{"formula": "Co-Ir compound Co₃Ir₅", "sg": "C2/c", "case": "pH: 0", "xc": "a Pourbaix diagram (r2SCAN, with tabulated energies of ions and oxides)", "Pourbaix decomposition energy at pH 0 and 0.34 V [eV per atom]": 0.64, "dissolved plus gaseous atom fraction on an O- and H-free basis (pH = 0, E = 0.34 V) [%]": 38, "volume of oxygen-bearing solid decomposition products relative to the original volume at 0.34 V and pH 0": 0.0}